## CsCl-type TlI
r2SCAN+D3 results
lattice constant a: 4.204 Å
experimental value: a = 4.21 Å (CsCl type)

## PbFeO4B (space group Pnma)
optB86b-vdW results
isotropic shear modulus: 39.4 GPa
isotropic Young's modulus: 101 GPa
isotropic Poisson's ratio: 0.282
elastic constant C11: 78.9 GPa
elastic constant C12: 39.9 GPa
elastic constant C13: 68.4 GPa

## MnCo2S4 (space group Imma)
HSE06 results
calculated gap of one spin: 1.28 eV

## Zr2Rh12Si7 (space group P-3)
r²SCAN results
plasmonic quality −ε1/ε2 at 633 nm: 0.00
sunlight absorbed by an opaque piece: 41 %
daylight through a 10 nm film: 20 %
width of hyperbolic range: 0.00 eV
mean interband ε2 from 800 to 2500 nm: 50

## CdNaCs2F6 (space group Fm-3m)
SevenNet-0 (machine-learned potential) results
lowest optical phonon at the zone centre (negative if imaginary): 14.44 cm⁻¹

## GaY8Ge5 (space group I-4)
r²SCAN results
unscreened plasma energy of free electrons: 1.84 eV
least unscreened plasma energy over polarisations: 1.66 eV
lowest plasmon: 14.61 eV
sunlight absorbed by an opaque piece: 52 %
daylight through a 10 nm film: 32 %
width of hyperbolic range: 0.00 eV

## B2O3-II
derived from diffusion Monte Carlo on cohesion (with LDA's fixed nodes) and from the RPA on formation and cohesion (on r2SCAN's orbitals) results
shortfall of the RPA's cohesive energy: 0.40 eV per atom

## amorphous germanium-selenium (50 at.% Ge and 50 at.% Se)
r2SCAN with HSE06's shift results
remark: a learned potential made the glass; this method failed a lab check: Tauc gap, between like materials
calculated Tauc gap: 0.841 eV

## Os3ReSi4 (space group R3)
r²SCAN results
net moment: 0.00 μB per atom

## Ga4IrRhY2 (space group Amm2)
r²SCAN results
bulk modulus: 107 GPa

## BaAg2GeTeS3 (space group P1)
r2SCAN+rVV10 results
electron density of states mass: 0.53 m_e
effective density of conduction states at 300 K: 9.6e+18 per cm³
distance to the next conduction band: 1.73 eV
hole mass: 0.47 m_e
hole density of states mass: 0.51 m_e
effective density of valence states at 300 K: 9.2e+18 per cm³

## Zn2Ni5As (space group I4/mmm)
r²SCAN results
absorption of a small sphere in water (400 to 700 nm): 21 μm²/μm³
absorption of a small sphere in water (700 to 1350 nm): 3.7 μm²/μm³

## GaAg2BSe4 (space group Ama2)
PBEsol results
energy of formation: -0.17 eV per atom

## CdTl2Rb2Br6 (space group C2/m)
r2SCAN+rVV10 shifted to the HSE06 gap results
onset of direct absorption at 1 per μm: 4.06 eV
calculated onset above band gap: 0.29 eV
onset of direct absorption at 10 per μm: 4.32 eV
direct absorption at 589 nm: 0.00 per μm
efficiency of an ideal solar cell 0.5 μm thick by direct absorption: 0.0 %

## hcp Xe
r2SCAN+rVV10 results
mean Bader charge (Xe): 0.00 e

## Au2ZrHfGe4 (space group P4mm)
r²SCAN results
reflectance (450 nm): 58 %
reflectance (550 nm): 57 %
reflectance (633 nm): 60 %
reflectance (650 nm): 61 %

## IrZrBa2O6 (space group Fm-3m)
r²SCAN results
unscreened plasma energy of free electrons: 1.97 eV
lowest plasmon: 0.93 eV
width of clear window above plasmon: 1.70 eV
sunlight absorbed by an opaque piece: 81 %
daylight through a 10 nm film: 92 %
mean interband ε2 from 800 to 2500 nm: 0.16

## Mn3FeGe2F12 (space group C2)
r2SCAN+rVV10 results
energy of formation: -2.50 eV per atom

## GaZn3Sr3 (space group P-1)
rev-vdW-DF2 results
remark: doubtful: it includes the strain energy of another functional's geometry
energy of formation: -0.30 eV per atom

## SnSc2P (space group R-3m)
r²SCAN results
reflectance (450 nm): 46 %
reflectance (550 nm): 45 %
reflectance (633 nm): 50 %
reflectance (650 nm): 52 %

## InSbS (space group Cm)
r2SCAN with spin–orbit coupling results
remark: The undoped crystal's own electrons and holes change the coefficient by 10 μV/K or more up to 10¹⁸ per cm³ at 900 K, and the second set's often at heavier doping and lower temperature too. Those values hang on the gap, and on giving electrons and holes the same relaxation time. r2SCAN usually makes a gap too narrow. HSE06 gives these bands a gap of 1.22 eV
undoped conductivity over relaxation time (best conducting, 600 K): 0.00081 ×10¹⁸ per Ω m s
undoped conductivity over relaxation time (best conducting, 900 K): 0.030 ×10¹⁸ per Ω m s
undoped conductivity over relaxation time (second, 600 K): 0.00075 ×10¹⁸ per Ω m s
undoped conductivity over relaxation time (second, 900 K): 0.028 ×10¹⁸ per Ω m s
undoped conductivity over relaxation time (third, 600 K): 0.00046 ×10¹⁸ per Ω m s
undoped conductivity over relaxation time (third, 900 K): 0.018 ×10¹⁸ per Ω m s

## Ag3PO4 (space group P-43n), (100) surface
HSE06, as a correction to r2SCAN+rVV10 results
remark: about 0.4 eV more on a face of like energy; a learned potential puts a cut that couldn't be used 0.06 J/m² lower; the crystal distorts in a learned potential
surface ionisation energy by HSE06: 6.66 eV
surface electron affinity by HSE06 at the most stable face: 4.88 eV

## Pm2O3 (space group Ia-3)
r²SCAN results
volume: 16.8 Å³ per atom

## HgInTeI (space group P3m1)
rVV10 results
calculated smallest direct gap: 0.561 eV

## Ti3TaCo4Al4 (space group Pmm2), +1% biaxial strain in the (001) plane, other dimensions held
OFR2 results
calculated band gap: 0.00 eV

## Co4FeMn5 (space group P4/mmm)
r²SCAN results
energy given off on taking up N2: 2.01 eV per molecule
mass that the first step takes up as N2: 5.5 %

## SbPO4 (space group P21/m)
r2SCAN+rVV10 results
elastic constant (C11): 76.5 GPa
elastic constant (C12): 29.0 GPa
elastic constant (C13): 13.9 GPa
elastic constant (C22): 214 GPa
elastic constant (C23): 14.6 GPa
elastic constant (C33): 65.2 GPa

## zinc blende ScP
r2SCANh results
volume: 26.0 Å³ per atom
experimental value: ScP (Fm-3m): volume = 18.74 Å³/atom (diffraction)

## SnS2 (space group P42/nmc), (001) surface
band alignment (HSE06, as a correction to r2SCAN+rVV10) results
limiting barrier from rutile TiO2 by HSE06: -1.55 eV
barrier for holes from rutile TiO2 by HSE06: -1.55 eV
barrier for electrons from rutile TiO2 by HSE06 at the most stable face: 0.24 eV

## crystalline Ti3VC4–amorphous ZrO2 interface
r²SCAN results
remark: a learned potential made the glass
work function of the parted electrode: 4.003 eV
unrelaxed work of separation: 1.627 J/m²

## GaCa3N3 (space group P6_3/m)
r²SCAN results
highest polar longitudinal frequency: 672 cm-1

## Ni3Si0.75Fe0.25 (space group Pm-3m), disordered solid solution
r²SCAN results
energy of formation: -0.34 eV per atom